Computed values

1. FePt₂Zn (space group P4/mmm), (001) biaxial strain, ε = +2.4%: PBEsol+SOC average DOS within approximately ±0.2 eV of the Fermi level 0.502 states/eV per atom, largest local magnetic moment (spin contribution) 2.977 μ_B, maximum absolute local orbital moment 0.059 μ_B
2. Ni2CuAl (space group P4/mmm): r²SCAN average DOS within approximately ±0.2 eV of the Fermi level 0.248 states/eV per atom, VRH shear modulus G 87.06 GPa, Young's modulus (Voigt–Reuss–Hill average) 226.1 GPa, elastic modulus C11 273.2 GPa, elastic modulus C12 118.0 GPa, elastic modulus C13 167.3 GPa
3. Ti₂Ni (space group I4/mmm), (001) biaxial strain, ε = +1.2%: HSE06 average DOS within approximately ±0.2 eV of the Fermi level 0.500 states/eV per atom, mean carrier speed at the Fermi energy 5.050 10⁵ m/s, E_strain 2.120 meV atom⁻¹, average in-plane normal stress (+ tensile, − compressive) 2.275 GPa
4. Heusler TiCo2Al (space group Fm-3m), +2.4% biaxial strain in the (001) plane: TASK (remark: doubtful) average DOS within approximately ±0.2 eV of the Fermi level 0.299 states/eV per atom, mean carrier speed at the Fermi energy 4.618 10⁵ m/s, DOS spin polarization near EF 73.37 %, largest local magnetic moment (spin contribution) 0.981 μ_B [observed: unstrained TiCo2Al (Fm-3m): ordered moment = 0.35 μB (for Co)]
5. NbIr₃ (space group P6₃/mmc): r²SCAN average DOS within approximately ±0.2 eV of the Fermi level 0.355 states/eV per atom, VRH shear modulus G 200.7 GPa, Young's modulus (Voigt–Reuss–Hill average) 502.7 GPa, elastic modulus C11 622.7 GPa, elastic modulus C12 200.3 GPa, elastic modulus C13 180.1 GPa
6. V₂Pt₃Zn (space group P4/mmm), -1.5% axial strain in the [001] direction: HSE06 average DOS within approximately ±0.2 eV of the Fermi level 0.339 states/eV per atom, E_strain 2.886 meV atom⁻¹, stress along the uniaxial loading direction (positive for tension) -4.775 GPa
7. ZnMoN₂ (space group P6₃mc), biaxially strained by +3% in the (101̄0) plane, cell otherwise fixed: optB86b-vdW average DOS within approximately ±0.2 eV of the Fermi level 0.055 states/eV per atom
8. Pd₂AgAs (space group Fm3̄m), keeping the Pd₂AgSb lattice: rVV10 average DOS within approximately ±0.2 eV of the Fermi level 0.526 states/eV per atom, mean carrier speed at the Fermi energy 5.282 10⁵ m/s
9. SrMgHfPt₂ (space group I4̄m2): TM average DOS within approximately ±0.2 eV of the Fermi level 0.623 states/eV per atom
10. FePdRhGe (space group F-43m): HSE06 average DOS within approximately ±0.2 eV of the Fermi level 0.592 states/eV per atom, DOS spin polarization near EF -33.41 %, largest local magnetic moment (spin contribution) 3.556 μ_B
11. La₃FeIn (space group P4mm): HSE06 average DOS within approximately ±0.2 eV of the Fermi level 0.643 states/eV per atom
12. ordered W₀.₅Mo₀.₅Si₀.₅Ge₁.₅ (space group Amm2): LAK average DOS within approximately ±0.2 eV of the Fermi level 0.094 states/eV per atom